Calculated properties

DFT-PBEsol run on tantalum tungsten molybdenum phosphide (Ta₂WMoP₄) in Amm2 finished: volume = 14.8 Å³ per atom
DFT-r2SCAN run on intermetallic MnPd₃Pt₄ in C2/m finished: volume = 15.0 Å³ per atom
r²SCAN+D3(BJ) run on orthorhombic copper germanate, ε_[010] = -0.5%, uniaxial (remark: not the ground state) finished: volume = 11.7 Å³ per atom [experimental value: unstrained CuGeO3 (Pmma): volume 11.98 Å³/atom (diffraction)]
DFT-HSE06 run on intermetallic Ti₂HfIn in Cmmm finished: volume = 19.5 Å³ per atom
DFT-r2SCAN run on orthorhombic silver gallium sulfide finished: volume = 21.6 Å³ per atom [experimental value: AgGaS2 (I-42d): volume 21.30 Å³/atom (diffraction)]
DFT-r2SCAN run on As2 La1 O6 Rb3 in P3̄m1 finished: volume = 20.0 Å³ per atom
DFT-r2SCAN run on B1 C2 V3 in C2 finished: volume = 9.3 Å³ per atom
DFT-PBEsol run on magnesium zinc oxide (Mg₂Zn₃O₅) in C2 finished: volume = 11.8 Å³ per atom